Calculated properties

Q: What does LDA, Reuss's bound, as under hydrostatic pressure give for orthorhombic CsPbBr3 (space group Pnma) (remark: it relaxed far from the starting structure)?
A: The compression modulus is 17 GPa.
In the lab, it shows a bulk modulus of 17.5 GPa (orthorhombic perovskite, 300 K, high-pressure synchrotron powder XRD).

Q: What does r²SCAN with HSE06 band edges give for C on P's site in ZnIn2SnP4 (space group I-42m)?
A: The (0/-) charge transition level above the VBM is 0.03 eV and the (0/-) charge transition level below the CBM is 1.42 eV.

Q: What does r²SCAN+D3(BJ) give for an ultrathin sheet of calcium thorium bromide CaThBr6 (space group Pmma) (number of layers: 2) (remark: doubtful: the cell may not be fully relaxed)?
A: The surface electron affinity is 4.16 eV.

Q: What does r²SCAN+rVV10 give for CuSO4 (space group Pban)?
A: The cell volume per atom is 11.4 Å3/atom.
In the lab, CuSO4 (Pnma) shows a volume of 11.30 Å³/atom (diffraction).